Task: estimate the r²SCAN result for NaCu2Ni2Te3 in P-6m2.
Answer: computed energy gap 0.00 eV

Task: estimate the GGA-PBE result for Ca2Au3 in Cmcm.
Answer: computed energy gap 0.00 eV

Q: What does HSE give for Ba5SrC12O12N12 in P-1?
A: The computed energy gap is 6.03 eV.

Q: What does HSE give for MgB2H6 in R-3?
A: The computed energy gap is 5.52 eV.

Q: What does r²SCAN give for CaMg2GaN3 in P63/mmc?
A: The computed energy gap is 0.46 eV.

Q: What does r²SCAN+D3(BJ) give for GeSiO4 in P21?
A: The computed energy gap is 4.61 eV.

Q: What does WC give for ScInN2 in P-4m2 (uniaxially strained by +1.2% along [001])?
A: The computed energy gap is 1.21 eV.

Q: What does r²SCAN+rVV10 give for TlScSe2 in P63/mmc?
A: The computed energy gap is 0.48 eV.

Q: What does GGA-PBE give for an atomically thin sheet of Pt2SeSTe2?
A: The computed energy gap is 0.96 eV.

Task: estimate the G0W0 with spin-orbit coupling result for LiAs in P21/c.
Answer: computed energy gap 1.19 eV

Q: What does DD-r²SCANH with spin-orbit coupling give for Li5Hg2As3Se12 in I-4?
A: The computed energy gap is 2.32 eV.

Q: What does DFT-LDA give for GaAl2AsSb2 in Cm?
A: The computed energy gap is 0.70 eV.

Task: estimate the r²SCAN+rVV10 result for HgHfSe2 in P-3m1.
Answer: computed energy gap 0.54 eV

Task: estimate the r²SCAN result for fluorite-type LuH2 (ε_biax = +0.75% in the (001) plane).
Answer: computed energy gap 0.00 eV
Experimentally, unstrained LuH2 (Fm-3m) has a band gap of 0 eV (a metal, no gap).

Q: What does HSE give for hexagonal CdTe?
A: The computed energy gap is 1.60 eV.
Experiment gives CdTe (P63mc) a band gap of 1.47 eV (film, UV-Vis absorption).

Task: estimate the r²SCAN result for hexagonal Gd2O3.
Answer: computed energy gap 4.10 eV
Experimentally, Gd2O3 (cubic, Ia-3) has a band gap of 5.4 eV.

Task: estimate the r²SCAN result for RbCuFeF6 in P1.
Answer: computed energy gap 1.25 eV

Q: What does r²SCAN give for Li2Sr in P63/mmc?
A: The computed energy gap is 0.00 eV.

Task: estimate the DD-r²SCANH with spin-orbit coupling result for Li7Ag2As3 in I-4m2.
Answer: computed energy gap 1.19 eV

Q: What does r²SCAN give for clinopyroxene ZnSiO3 in C2/c?
A: The computed energy gap is 4.21 eV.

Task: estimate the r²SCAN result for CrSeCl in P3m1.
Answer: computed energy gap 1.94 eV

Task: estimate the r²SCAN result for Ba2Rh3Ir in R-3m.
Answer: computed energy gap 0.00 eV

Q: What does WC give for wurtzite ZnO in P63mc?
A: The computed energy gap is 0.91 eV.
Measurements on it find a band gap of 3.37 eV (wurtzite).

Task: estimate the HSE06@PBE result for matlockite-type CaFCl (ε_biax = -3% in the (001) plane).
Answer: computed energy gap 7.34 eV